Calculated properties

Crystal  Symmetry  Method  Bulk modulus [GPa]  observed
CuPt3Y2Ge4  No. 115  r2SCAN  137  -
SrPd4Ag  F-43m  r2SCAN  108  -
IrRhMgSc  No. 216  r2SCAN  155  -
smithsonite (ZnCO3)  No. 167  HSE06+D3, Reuss's bound, as under hydrostatic pressure  132  bulk modulus 124 GPa (compression equation of state)